Calculated properties

| crystal | symmetry | case | functional | remark | result | lab value |
|---|---|---|---|---|---|---|
| tetragonal Ru3Al2Si | No. 123 | - | DFT (r2SCAN) | - | density of states within about 0.2 eV of the Fermi energy 0.565 states/eV per atom | - |
| Hf2Si3Ge | Amm2 | - | DFT-PBEsol | - | density of states within about 0.2 eV of the Fermi energy 0.246 states/eV per atom | - |
| tetragonal YRh2B2C | No. 139 | - | HSE12 | - | density of states within about 0.2 eV of the Fermi energy 0.198 states/eV per atom | - |
| monoclinic La8AuZn2 | No. 12 | (1 1 0)-oriented surface, t_film = 10.0 Å | mBEEF | - | density of states within about 0.2 eV of the Fermi energy 1.304 states/eV per atom | - |
| tetragonal HfTaIn4 | No. 123 | -1% biaxial strain parallel to (001) | hybrid DFT (HSE06) | - | density of states within about 0.2 eV of the Fermi energy 0.344 states/eV per atom; strain energy 2.874 meV per atom; mean in-plane stress (negative in compression) -2.075 GPa | - |
| orthorhombic NiGa | No. 63 | - | DFT-PBEsol | - | density of states within about 0.2 eV of the Fermi energy 0.455 states/eV per atom; mean Fermi velocity ⟨vF⟩ 5.752 10⁵ m/s | - |
| tetragonal La2RhIn4Ge2 | No. 139 | - | DFT-PBEsol | - | density of states within about 0.2 eV of the Fermi energy 0.433 states/eV per atom; GH 42.58 GPa; E_VRH 107.8 GPa; elastic stiffness coefficient c11 130.6 GPa; elastic stiffness coefficient c12 46.71 GPa; elastic stiffness coefficient c13 45.51 GPa | - |
| tetragonal MgCeSn | No. 139 | - | DFT (LDA) | - | density of states within about 0.2 eV of the Fermi energy 3.356 states/eV per atom; spin polarization near the Fermi level 75.33 %; maximum local spin moment 0.696 μB | MgCeSn (Pnma): ordered moment 1.45 μB (for Ce, 2 K, neutron powder diffraction) |
| fcc Pd | - | - | rSCAN | doubtful | density of states within about 0.2 eV of the Fermi energy 2.189 states/eV per atom | - |
| orthorhombic ordered CdSe0.4Te0.6 | No. 71 | - | DFT (r2SCAN) | - | density of states within about 0.2 eV of the Fermi energy 0.254 states/eV per atom | - |
| La4AsP2Se | P2/m | - | DFT (LDA) | - | density of states within about 0.2 eV of the Fermi energy 0.265 states/eV per atom | - |
| hexagonal Ta6GaSi | No. 187 | - | DFT (r2SCAN) | - | density of states within about 0.2 eV of the Fermi energy 1.088 states/eV per atom | - |
| tetragonal Ti3WRu4 | No. 123 | - | DFT-PBEsol | - | density of states within about 0.2 eV of the Fermi energy 0.579 states/eV per atom | - |
| TiPt2S2Se4 | P-3m1 | - | GFN1-xTB (tight binding) | doubtful: it relaxed to a cell whose proportions differ from the given one's by over 8% | density of states within about 0.2 eV of the Fermi energy 1.173 states/eV per atom | - |
| tetragonal HfNbMn2 | No. 123 | - | rev-vdW-DF2 | - | density of states within about 0.2 eV of the Fermi energy 0.813 states/eV per atom; mean Fermi velocity ⟨vF⟩ 3.636 10⁵ m/s; spin polarization near the Fermi level -16.20 %; maximum local spin moment 0.258 μB | - |
| monoclinic Rh2Co | No. 12 | uniaxial strain ∥ [010]: +1.5% | DFT (r2SCAN) | - | density of states within about 0.2 eV of the Fermi energy 1.120 states/eV per atom; spin polarization near the Fermi level 1.43 %; maximum local spin moment 2.136 μB | - |
| tetragonal Sr2RuS4 | No. 139 | - | WC | - | density of states within about 0.2 eV of the Fermi energy 0.713 states/eV per atom | - |
| tetragonal SrRhSi6 | No. 123 | - | DFT-PBEsol | - | density of states within about 0.2 eV of the Fermi energy 0.187 states/eV per atom | - |
| cubic ZrFeCo4 | No. 216 | -2.4% biaxial strain parallel to (001) | DFT (LDA) | - | density of states within about 0.2 eV of the Fermi energy 1.186 states/eV per atom; spin polarization near the Fermi level -50.46 %; maximum local spin moment 2.684 μB; magnetocrystalline anisotropy energy (positive for an easy axis) 0.013 meV per atom; volumetric magnetocrystalline anisotropy Kmc (positive for easy axis, negative for easy plane) 0.185 MJ/m³; local orbital moment on the most magnetic species 0.070 μB | - |
| monoclinic Lu6Te2S | No. 12 | - | DFT-PBEsol | - | density of states within about 0.2 eV of the Fermi energy 1.061 states/eV per atom | - |
| cubic TiVCo4 | No. 216 | - | r2SCAN-L | - | density of states within about 0.2 eV of the Fermi energy 1.237 states/eV per atom; spin polarization near the Fermi level 9.39 %; maximum local spin moment 1.357 μB | - |
| alpha-Bi | - | +1.5% strain along the [11-20] axis, no transverse cell relaxation | MGGAC | doubtful: the k-mesh, or the interpolation on it, may be too coarse | density of states within about 0.2 eV of the Fermi energy 0.055 states/eV per atom | - |
| monoclinic CrCuTe4 | No. 10 | +1.5% biaxial strain parallel to (100) | DFT-PBEsol | - | density of states within about 0.2 eV of the Fermi energy 0.408 states/eV per atom; spin polarization near the Fermi level -30.91 %; maximum local spin moment 2.718 μB; strain energy 2.929 meV per atom; mean in-plane stress (negative in compression) 1.239 GPa | - |
| rhombohedral SrMgPt4Sn2 | No. 166 | - | DFT (LDA) | - | density of states within about 0.2 eV of the Fermi energy 0.356 states/eV per atom | - |
| Ta4WMoAg2 | Amm2 | on the lattice of Ta4WMoRu2 | vdW-DF3-opt1 | - | density of states within about 0.2 eV of the Fermi energy 0.746 states/eV per atom | - |
| trigonal Zn2Al7 | No. 162 | (10-10)-oriented surface, t_film = 4.2 Å | DFT (r2SCAN) | - | density of states within about 0.2 eV of the Fermi energy 0.395 states/eV per atom | - |
| NiPd2Fe | P4/mmm | +2% biaxial strain in the (001) plane, other dimensions held | DFT (r2SCAN) | - | density of states within about 0.2 eV of the Fermi energy 0.653 states/eV per atom; mean Fermi velocity ⟨vF⟩ 3.340 10⁵ m/s; spin polarization near the Fermi level -64.44 %; maximum local spin moment 3.533 μB; local orbital moment on the most magnetic species 0.056 μB; strain energy 12.61 meV per atom | - |
| orthorhombic Sc2Ru3Ga | No. 65 | in the Sc2Ru3Sn lattice | OFR2 | - | density of states within about 0.2 eV of the Fermi energy 0.995 states/eV per atom | - |
| orthorhombic Cu2SnS3 | No. 44 | -1% biaxial strain parallel to (001) | rSCAN | - | density of states within about 0.2 eV of the Fermi energy 0.039 states/eV per atom | - |
| Ga4P3Bi | R3m | - | AM05 | - | density of states within about 0.2 eV of the Fermi energy 0.128 states/eV per atom | - |
| hexagonal BaCdCu | No. 187 | - | DFT (r2SCAN) | - | density of states within about 0.2 eV of the Fermi energy 0.674 states/eV per atom; mean Fermi velocity ⟨vF⟩ 5.303 10⁵ m/s; direction-averaged Drude plasma frequency 4.692 eV; intraband plasma frequency ωp (E ∥ ab) 5.076 eV; intraband plasma energy for polarisation parallel to the c axis 3.808 eV; mean ρ0 × λ over crystal directions 15.27 10⁻¹⁶ Ω m² | - |
| tetragonal Zr8Rh | No. 139 | - | hybrid DFT (HSE06) | doubtful | density of states within about 0.2 eV of the Fermi energy 1.081 states/eV per atom | - |